Compound  Symmetry  Functional  Remark  Result  measured
CsMoO2(NO3)3  C2, monoclinic  r2SCAN shifted to the HSE06 gap  -  direct optical absorption onset E_onset at 1 μm⁻¹ 4.47 eV; calculated absorption onset relative to the band gap 0.05 eV; direct optical absorption onset E_onset at 10 μm⁻¹ 5.59 eV; direct-transition absorption coefficient α(589 nm) 0.00 per μm; η_max of an ideal 0.5 μm thick solar cell (direct transitions only) 0.0 %  -
Ti6FeS2  P-62m  r²SCAN  -  Js 0.027 T; spin polarization at the Fermi level 13 %  -
GaRuO4  I-4m2, tetragonal  r²SCAN  -  maximum local moment m_max 1.38 μ_B; Js 0.00 T; energy advantage of parallel spin alignment over the best alternative arrangement -77 meV per magnetic atom  -
MgIr2Al3  Cmmm, orthorhombic  r²SCAN  -  5d-projected electron count per Ir site in the occupied bands 8.3; Ir 5d-band center vs. EF (occupied states) -3.50 eV; 3p-projected electron count per Al site in the occupied bands 2.1; Al 3p-band center vs. EF (occupied states) -4.11 eV  -
Ba3Er2P4S16  Pbcn, orthorhombic  DFT-LDA  -  volume per atom 22.9 Å^3/atom  volume 24.56 Å³/atom (293 K, diffraction)
LaLuH2O2S2  Pm, monoclinic  MACE-MPA-0 (machine-learned potential)  -  volume per atom 16.6 Å^3/atom  -
non-crystalline Hf0.7Y0.22Sr0.08O1.81  -  r2SCAN+rVV10  a learned potential made the glass; this method failed its lab check; its conductivities tend to be low  harmonic (Allen-Feldman) thermal conductivity at 600 K 0.933 W/m·K  -
C17H23NO4  P1, triclinic  r2SCAN+rVV10  -  CBM effective mass 2.20 m₀  -